Computed values

Q: What does r2SCAN give for YRhP in I41md, tetragonal?
A: The mean Bader basin volume (Y) is 14.6 Å³, the mean Bader basin volume (Rh) is 20.9 Å³ and the mean Bader basin volume (P) is 19.8 Å³.

Q: What does r2SCAN give for La2MnPt4Si3 in P-4m2, tetragonal?
A: The elastic constant (C11) is 222 GPa, the elastic constant (C12) is 82.7 GPa, the elastic constant (C13) is 119 GPa, the elastic constant (C33) is 204 GPa, the elastic constant (C44) is 62.2 GPa and the elastic constant (C66) is 21.4 GPa.

Task: estimate the r2SCAN result for LaIn3 in Pm-3m, cubic.
Answer: mean Bader basin volume (La) 23.8 Å³ and mean Bader basin volume (In) 28.2 Å³

Q: What does r²SCAN+U+rVV10 give for CoMn5O12 in C2/m, monoclinic (for T = 300 K)?
A: The lattice thermal conductivity (a) is 160 W/(m K), the lattice thermal conductivity (b) is 140 W/(m K) and the lattice thermal conductivity (c) is 8.7 W/(m K).

Task: estimate the r2SCAN result for Ca5Au2In in I4/mcm, tetragonal.
Answer: unscreened plasma energy of free electrons 2.54 eV, lowest plasmon 10.39 eV, plasmonic quality −ε1/ε2 at 633 nm 0.80, sunlight absorbed by an opaque piece 34 %, daylight through a 10 nm film 39 % and width of hyperbolic range 0.00 eV

Q: What does r2SCAN give for Sc6CuAg5 in Immm?
A: The permittivity at 633 nm (ε1) is -2.3 and the permittivity at 633 nm (ε2) is 6.5.

Task: estimate the r2SCAN result for Ac2ClF5 in Immm.
Answer: electrons per atom (filled shells, Ac 6d) 0.9, band centre from the valence band top (filled shells, Ac 6d) -2.59 eV, electrons per atom (filled shells, Ac 5f) 0.4, band centre from the valence band top (filled shells, Ac 5f) -2.10 eV, electrons per atom (filled shells, Cl 3p) 5.5 and band centre from the valence band top (filled shells, Cl 3p) -0.45 eV

Task: estimate the r2SCAN result for Mn4GaC2 in Cmcm, orthorhombic.
Answer: site moments (Ga) -0.13 μB and site moments (C) -0.27 μB

Q: What does r²SCAN with HSE06 band edges give for lithium in an interstitial position (Li_i) in MgCN2 in P63/mmc, hexagonal (remark: further charges may be stable)?
A: The transition level above valence band (+1/0) is 3.62 eV and the transition level below conduction band (+1/0) is 1.35 eV.

Q: What does r²SCAN+U give for Fe2Cr3O12 in P-1, triclinic?
A: The energy above hull is 25 meV/atom and the density is 3.28 g/cm³.

Q: What does r²SCAN+rVV10 with HSE06 band edges give for the cubic CdTe (110)/tetragonal CdZnTe2 (112) [zincblende (110)] heterojunction, lattice match 2 (remark: not checked against measurements)?
A: The valence offset (film less substrate) is -0.07 eV and the conduction offset (film less substrate) is -0.31 eV.

Task: estimate the r2SCAN result for a random alloy of Cr0.75Fe0.25 in Im-3m, cubic (remark: One of its two starts of the spins gave no result, and may have been far lower, so its energies are only upper limits).
Answer: formation energy 0.2 eV per atom

Task: estimate the r2SCAN result for Pt3InB in R-3m, rhombohedral.
Answer: electrons per atom (filled shells, Pt 5d) 8.9, band centre from the Fermi level (filled shells, Pt 5d) -3.84 eV, electrons per atom (filled shells, In 5s) 1.2, band centre from the Fermi level (filled shells, In 5s) -6.12 eV, electrons per atom (filled shells, In 5p) 2.0 and band centre from the Fermi level (filled shells, In 5p) -4.20 eV

Task: estimate the r2SCAN result for Ca5Ag2Sb in I4/mcm, tetragonal.
Answer: log moment slope with log volume -0.24 and hydrostatic bulk modulus 33.9 GPa

Q: What does a dielectric-dependent hybrid + spin-orbit coupling give for the Bi0.5Y0.5ScO3/SrTiO3 heterojunction, (001) orientation, at the in-plane lattice constant of BiAl0.75Y0.25O3?
A: The hole barrier from the first layer into the second is 1.037 eV, the computed first layer's gap is 4.148 eV and the computed second layer's gap is 3.465 eV.

Q: What does r2SCAN give for MoPt2-type VPt2 in Immm?
A: The mean Bader basin volume (V) is 9.4 Å³ and the mean Bader basin volume (Pt) is 17.1 Å³.

Q: What does r2SCAN give for Ca4Pd2Ag3 in P-3m1?
A: The volume is 23 Å³ per atom.

Task: estimate the DD-RSH-CAM result for ordered K2S0.5Se0.5 in P4/mmm, tetragonal.
Answer: computed band gap 4.3 eV

Q: What does r²SCAN+U+rVV10 and HSE06 give for K2Ni(CO3)2·4H2O in P21/c, monoclinic?
A: The highest polar longitudinal frequency is 3446 cm-1.

Task: estimate the r2SCAN result for Y2IrO5 in P212121, orthorhombic.
Answer: density 7.47 g/cm³, energy above competing phases 121 meV/atom and cohesive energy 6.37 eV/atom

Task: estimate the r2SCAN result for Pb2TiO6 in Pbcn, orthorhombic.
Answer: volume 12 Å³ per atom

Task: estimate the r²SCAN+D4 result for cubic Y2O3.
Answer: computed least direct gap 4.73 eV
Measurements on it find a band gap of 5.6 eV (cubic).

Q: What does r2SCAN give for SrPdAuAl2 in P4/nmm?
A: The width of hyperbolic range is 0.00 eV and the mean interband ε2 from 800 to 2500 nm is 44.

Task: estimate the LDA result for SbSBr in C2/m (at 8 GPa).
Answer: volume 22 Å³ per atom
Experiment gives SbSBr (Pnma) at ambient pressure a volume of 26.75 Å³/atom (diffraction).